DFT results

Task: estimate the r2SCAN result for orthorhombic Mg5Sc6Sn [Cmmm].
Answer: plasma frequency 2.14 eV, rms Fermi velocity 2.34 ×10⁵ m/s, resistivity times mean free path 27.6 ×10⁻¹⁶ Ω m², lowest plasma frequency 1.96 eV, highest plasma frequency 2.37 eV and resistivity times mean free path along best axis 23.7 ×10⁻¹⁶ Ω m²

Q: What does r2SCAN+rVV10 shifted to the HSE06 gap give for triclinic C26H24Br2CuN4O8 [P-1]?
A: The onset of direct absorption at 1 per μm is 4.27 eV, the computed onset above band gap is 0.63 eV, the onset of direct absorption at 10 per μm is 5.28 eV, the direct absorption at 589 nm is 0.00 per μm and the efficiency of an ideal solar cell 0.5 μm thick by direct absorption is 0.0 %.

Task: estimate the r2SCAN result for monoclinic ErNaO2 [C2/c].
Answer: strongest Raman line 389 cm-1 and mean electronic permittivity 3.42

Q: What does r2SCAN give for trigonal CsO12Se2Ta3 [P-3m1]?
A: The elastic constant (C11) is 204 GPa, the elastic constant (C12) is 71.3 GPa, the elastic constant (C13) is 23.5 GPa, the elastic constant (C33) is 37.1 GPa, the elastic constant (C44) is 18.1 GPa and the elastic constant (C14) is 6.3 GPa.

Task: estimate the r2SCAN result for tetragonal Rh6SnTc [P4/mmm].
Answer: reflectance (450 nm) 73 %, reflectance (550 nm) 72 %, reflectance (633 nm) 75 % and reflectance (650 nm) 75 %

Task: estimate the r2SCAN result for monoclinic Au2CaIn2 [P2_1/m].
Answer: elastic constant (C11) 145 GPa, elastic constant (C12) 51.0 GPa, elastic constant (C13) 48.4 GPa, elastic constant (C22) 112 GPa, elastic constant (C23) 45.7 GPa and elastic constant (C33) 62.9 GPa

Q: What does r2SCAN give for NbRh [Pmma]?
A: The absorption of a small sphere in water (400 to 700 nm) is 10 μm²/μm³ and the absorption of a small sphere in water (700 to 1350 nm) is 4.0 μm²/μm³.

Task: estimate the r2SCAN result for tetragonal Pd12Sb3Zn [P4/mmm] (remark: metallic, and in good metals electrons carry most of the heat).
Answer: bulk over shear modulus 3.06, longitudinal sound speed 4.54 km/s, transverse sound speed 2.17 km/s, mean sound speed 2.44 km/s, Debye temperature 289 K and minimum lattice thermal conductivity 0.78 W/(m K)

Q: What does r2SCAN+U give for Ra2MnThO6 [Fm-3m]?
A: The distance to the next valence band of its spin is 0.00 eV.

Task: estimate the r2SCAN with HSE06 band edges result for N on O's site in Sb2(SO4)3 [P21/c] (site 4e at 0.16 0.56 0.4, in the growth that favours it most).
Answer: formation energy with Fermi level in mid gap 2.17 eV

Task: estimate the r2SCAN + SOC result for CsK3Zn2Sn2 [Pm].
Answer: valence spin splitting 8 meV and conduction spin splitting 3 meV

Q: What does HSE06+D3 give for rhombohedral Li2Mg2S3 [R-3m]?
A: The net magnetic moment is 0.0 μB per atom.

Task: estimate the r2SCAN result for orthorhombic Ca2HfS4 [Pbam].
Answer: mean electron effective mass 0.63 electron masses

Q: What does r2SCAN+rVV10 give for orthorhombic As6In2Sr5 [Pbam]?
A: The hole mass (along c) is 0.21 m_e, the hole mass (along b) is 1.1 m_e and the hole mass (along a) is 24 m_e.

Q: What does r2SCAN+rVV10 give for monoclinic C12H15Cl2O4P [P2_1]?
A: The energy above hull is 179 meV/atom, the cohesive energy is 4.65 eV/atom and the density is 1.56 g/cm³.

Q: What does r2SCAN+rVV10 give for rhombohedral BiSe3Y(11-20) [R3m]?
A: The surface energy is 0.8 J/m².

Task: estimate the r2SCAN result for rhombohedral Al6InZn12 [R-3m].
Answer: mean Bader charge (Zn) -0.40 e, mean Bader charge (In) 0.25 e and mean Bader charge (Al) 0.75 e

Task: estimate the r2SCAN with HSE06 band edges result for an oxygen self-interstitial in orthorhombic N6OP4 [Pnnm].
Answer: unpaired electrons (charge +1) 1, unpaired electrons (charge 0) 0.00 and unpaired electrons (charge -2) 0.00

Task: estimate the HSE06 result for trigonal H6MgSr2 [P-3m1].
Answer: computed least direct gap 4.15 eV

Q: What does MACE-MPA-0+D3(BJ) (machine-learned potential) give for orthorhombic HgI2 [Cmc2_1] (under 0.5 GPa) (remark: without LO-TO splitting)?
A: The highest zone-center phonon frequency is 180 cm⁻¹.
Measurements on HgI2 (red, P42/nmc) at ambient pressure find a highest zone-centre phonon of 144 cm⁻¹ (single crystal, B1g mode; some weaker modes not observed, Raman).

Q: What does r2SCAN give for orthorhombic AuCu4Ga [Pmmn]?
A: The permittivity at 633 nm (ε1) is -13 and the permittivity at 633 nm (ε2) is 6.1.

Task: estimate the HSE06 result for tetragonal AuBa2LiO4 [P4/mmm].
Answer: bulk modulus 85 GPa

Q: What does SOGGA11 give for hexagonal CsIrTe2 [P6_3/mmc]?
A: The lowest optical phonon at the zone centre (negative if imaginary) is 18.98 cm⁻¹.

Q: What does HSE06+D3(BJ) give for hexagonal Mo2NbSe4Te2 [P-6m2]?
A: The net magnetic moment is 0.1 μB per atom.

Task: estimate the r2SCAN result for LaYV2O8 [I-4m2] (at 12 GPa).
Answer: lowest optical phonon at the zone centre (negative if imaginary) -90.23 cm⁻¹, mean electronic relative permittivity 4.105, long-wavelength refractive index (mean over directions) 2.026 and birefringence (extraordinary less ordinary index) 0.176

Q: What does r2SCAN give for CuRh2Te4 [Fd-3m] (remark: metallic, and in good metals electrons carry most of the heat)?
A: The bulk over shear modulus is 3.22, the longitudinal sound speed is 3.87 km/s, the transverse sound speed is 1.81 km/s, the mean sound speed is 2.04 km/s, the Debye temperature is 211 K and the minimum lattice thermal conductivity is 0.50 W/(m K).

Task: estimate the PET-MAD-S 1.6 (machine-learned potential) result for trigonal F6Na2Sn [P-31m].
Answer: elastic constant C44 40.94 GPa, Poisson's ratio (Hill average) 0.283, longitudinal speed of sound in a polycrystal 4.641 km/s, transverse speed of sound in a polycrystal 2.552 km/s and elastic Debye temperature 356.8 K

Q: What does r2SCAN give for orthorhombic Al2GeY2 [Cmcm]?
A: The field gradient Vzz (Ge) is 4.01 ×10²¹ V/m², the field gradient's asymmetry (Ge) is 0.19, the quadrupole coupling size (Ge) is 19.0 MHz and the highest NQR line (Ge) is 3.16 MHz.

Task: estimate the r2SCAN+rVV10 and r2SCAN result for BaSrAgBi [F-43m].
Answer: elastic constant (C11) 65.2 GPa, elastic constant (C12) 17.6 GPa and elastic constant (C44) 17.5 GPa

Q: What does r2SCAN give for Sr3In4Ge4 [Immm]?
A: The permittivity at 633 nm (ε1) is -2.8 and the permittivity at 633 nm (ε2) is 24.

Q: What does r2SCAN+rVV10 give for orthorhombic Te4TiW [Cmm2]?
A: The density is 7.617 g/cm³, the mean distance to the nearest neighbour is 2.740 Å, the lattice constant a is 3.630 Å, the lattice constant b is 14.10 Å, the lattice constant c is 6.321 Å and the mean distance from the Ti site to its 6 nearest neighbours is 2.778 Å.

Q: What does B1WC give for zinc-blende BP [F-43m] (-1% uniaxial strain along [110])?
A: The computed smallest direct gap is 4.252 eV.
As measured, BP (F-43m) has a smallest direct gap of 4.25 eV (film, photo- and electroreflectance).